Simulation summary

At the DFT (PBEsol) level, intermetallic BaScAu(100) (P4/nmm, tetragonal) (7.2 Å thick) shows a density of states within about 0.2 eV of the Fermi level of 1.735 states/eV per atom. According to optB86b-vdW, CuO (copper oxide) (P42/mmc, tetragonal) (+1.5% biaxial strain parallel to (110)) has a density of states within about 0.2 eV of the Fermi level of 0.563 states/eV per atom, a mean Fermi velocity of 2.948 10⁵ m/s, an energy relative to the unstrained cell of 1.975 meV/atom and a mean in-plane stress, positive in tension of 1.983 GPa. At the DFT (LDA) level, intermetallic Mg3Y4Fe2 (P2/m, monoclinic) shows a density of states within about 0.2 eV of the Fermi level of 1.124 states/eV per atom, a spin polarisation near the Fermi level of -24.93 % and a largest spin moment on one atom of 1.450 μB. According to hybrid DFT (HSE06), SrAg2Au2 (I4/mmm) has a density of states within about 0.2 eV of the Fermi level of 0.348 states/eV per atom. At the LDA (VWN) level, HgGaBr (mercury gallium bromide) (P3m1, trigonal) (constrained to the HgGaCl lattice) shows a density of states within about 0.2 eV of the Fermi level of 0.035 states/eV per atom. At the mBEEF level, YIn3 (I4/mmm) shows a density of states within about 0.2 eV of the Fermi level of 0.489 states/eV per atom and a mean Fermi velocity of 8.026 10⁵ m/s. At the EV93 level, VAg2BaTeS2Se (P1, triclinic) shows a density of states within about 0.2 eV of the Fermi level of 0.435 states/eV per atom, a spin polarisation near the Fermi level of 100 % and a largest spin moment on one atom of 1.098 μB. According to HSE12s, the (11-20) surface of ScZrN2 (R-3m) (6.4 Å film) has a density of states within about 0.2 eV of the Fermi level of 0.489 states/eV per atom. At the DFT (LDA) level, a film, in (001) orientation, of intermetallic La3Ag2Al4 (thickness: approx. 8 Å, indexing: ordered cell) shows a density of states within about 0.2 eV of the Fermi level of 0.551 states/eV per atom. According to optB86b-vdW, kesterite-type SnMnCu2S4 (constrained to the Cu2MgSnS4 lattice) has a density of states within about 0.2 eV of the Fermi level of 0.104 states/eV per atom, a spin polarisation near the Fermi level of -5.33 % and a largest spin moment on one atom of 4.074 μB. Experimentally, SnMnCu2S4 (I-42m) has an ordered moment of 4.28 μB (for Mn, at 2 K, by neutron diffraction, on a single crystal). According to DFT (PBEsol), W2GaSi3 (P4mm) has a density of states within about 0.2 eV of the Fermi level of 0.321 states/eV per atom, a shear modulus (Hill average) of 156.3 GPa, a Young's modulus (Hill average) of 377.6 GPa, an elastic constant C11 of 329.4 GPa, an elastic constant C12 of 185.0 GPa and an elastic constant C13 of 116.5 GPa. At the r²SCAN+SOC level, Sn3ZnS4 (tin zinc sulfide) (R-3m, rhombohedral) shows a density of states within about 0.2 eV of the Fermi level of 0.071 states/eV per atom. At the HISS level, WTi3CN (Imm2, orthorhombic) shows a density of states within about 0.2 eV of the Fermi level of 0.264 states/eV per atom. At the AM05 level, MgPtSi (magnesium platinum silicide) (P4/nmm, tetragonal) shows a density of states within about 0.2 eV of the Fermi level of 0.524 states/eV per atom. According to optPBE-vdW, Nb5Se3S (Cm, monoclinic) has a density of states within about 0.2 eV of the Fermi level of 0.574 states/eV per atom. According to hybrid DFT (HSE06), intermetallic TiPt3 (I4/mmm, tetragonal) has a density of states within about 0.2 eV of the Fermi level of 0.365 states/eV per atom and a mean Fermi velocity of 5.331 10⁵ m/s.